crystal, space group, functional, Poisson's ratio (Hill average), longitudinal speed of sound in a polycrystal [km/s], transverse speed of sound in a polycrystal [km/s], elastic Debye temperature [K], measured
B1 TaC, -, DFT-HSE06, 0.216, 6.845, 4.119, 609.6, "Poisson's ratio = 0.24 (298 K), Debye temperature = 590 K (rock salt, powder, calorimetric, specific heat)"
beta-GaN, -, PET-OMAD-S (machine-learned potential), 0.265, 7.156, 4.046, 595.6, "GaN (P63mc): Poisson's ratio = 0.23 (biaxial strain, survey of literature data, x-ray lattice strain), transverse speed of sound = 4.44 km/s (from the single-crystal elastic constants), Debye temperature = 600 K (298 K); GaN (wurtzite, P63mc): longitudinal speed of sound = 8 km/s"
Au7Si, Fm-3m, DFT-PBEsol, 0.448, 3.271, 1.000, 132.4, -
K2PtF6, Fm-3m, DFT-PBEsol, 0.295, 2.697, 1.453, 192.7, -
Zr6InAl, Pm-3, DFT-PBEsol, 0.289, 5.074, 2.764, 332.2, -
ScAlF6, Fm-3m, DFT-PBEsol, 0.287, 8.150, 4.455, 615.3, -
Ba2AlSbO6, Fm-3m, DFT-PBEsol, 0.236, 6.578, 3.865, 549.0, -